hexagonal epsilon-niobium(III) nitride
functional: PBEsol+DMFT at 600 K, paramagnetic
m*/m_DFT from DMFT: 1.14
linear specific-heat coefficient γ (DMFT, per f.u.): 3.9 mJ/(mol K²)
DMFT instantaneous local magnetic moment: 1.597 Bohr magnetons
long-lived local magnetic moment (DMFT): 0.13 Bohr magnetons
paramagnetic DMFT band gap: 0.0 eV
measured: NbN (phase not stated): Sommerfeld coefficient = 2.6 mJ/(mol K²) (low-temperature specific heat); NbN (δ, cubic, Fm-3m): band gap = 0 eV (a metal, no gap)

WC-type vanadium(III) nitride
functional: PBEsol+DMFT at 600 K, paramagnetic
m*/m_DFT from DMFT: 1.23
linear specific-heat coefficient γ (DMFT, per f.u.): 0.5 mJ/(mol K²)
DMFT instantaneous local magnetic moment: 1.66 Bohr magnetons
long-lived local magnetic moment (DMFT): 0.00 Bohr magnetons
paramagnetic DMFT band gap: 0.0 eV
measured: VN (B1, Fm-3m): Sommerfeld coefficient = 8.6 mJ/(mol K²) (low-temperature specific heat); VN (NaCl type, Fm-3m): band gap = 0 eV (a metal, no gap)

layered perovskite Sr2RuO4 in I4/mmm
functional: PBEsol+DMFT at 600 K, paramagnetic
m*/m_DFT from DMFT: 2.17
linear specific-heat coefficient γ (DMFT, per f.u.): 21.0 mJ/(mol K²)
DMFT instantaneous local magnetic moment: 1.788 Bohr magnetons
long-lived local magnetic moment (DMFT): 1.01 Bohr magnetons
paramagnetic DMFT band gap: 0.0 eV
measured: Sommerfeld coefficient = 38.01 mJ/(mol K²) (normal state)

distrontium rhodate (Sr₂RhO₄) in I4/mmm
functional: PBEsol+DMFT at 600 K, paramagnetic
m*/m_DFT from DMFT: 1.53
linear specific-heat coefficient γ (DMFT, per f.u.): 18.1 mJ/(mol K²)
largest equal-time local moment ⟨m_z²⟩^(1/2) from dynamical mean-field theory (DMFT): 1.37 Bohr magnetons
maximum single-axis long-lived local moment of the paramagnetic phase from DMFT: 0.42 Bohr magnetons
paramagnetic DMFT band gap: 0.0 eV
measured: Sr2RhO4 (I41/acd): Sommerfeld coefficient = 17.71 mJ/(mol K²) (from 1.5 to 7 K, from the heat capacity, on a single crystal)

Ruddlesden–Popper SRO327 in Ccce
functional: PBEsol+DMFT at 600 K, paramagnetic
m*/m_DFT from DMFT: 2.79
linear specific-heat coefficient γ (DMFT, per f.u.): 60.7 mJ/(mol K²)
largest equal-time local moment ⟨m_z²⟩^(1/2) from dynamical mean-field theory (DMFT): 1.88 Bohr magnetons
maximum single-axis long-lived local moment of the paramagnetic phase from DMFT: 1.28 Bohr magnetons
paramagnetic DMFT band gap: 0.0 eV
measured: Sommerfeld coefficient = 220 mJ/(mol K²) (specific heat)

spinel LiTi2O4 in Fd-3m
functional: r2SCAN+DMFT at 600 K, paramagnetic
m*/m_DFT from DMFT: 1.45
linear specific-heat coefficient γ (DMFT, per f.u.): 12.4 mJ/(mol K²)
largest equal-time local moment ⟨m_z²⟩^(1/2) from dynamical mean-field theory (DMFT): 1.23 Bohr magnetons
maximum single-axis long-lived local moment of the paramagnetic phase from DMFT: 0.19 Bohr magnetons
paramagnetic DMFT band gap: 0.0 eV
measured: Sommerfeld coefficient = 19.18 mJ/(mol K²) (from 8 to 20 K, from the heat capacity, on a polycrystal)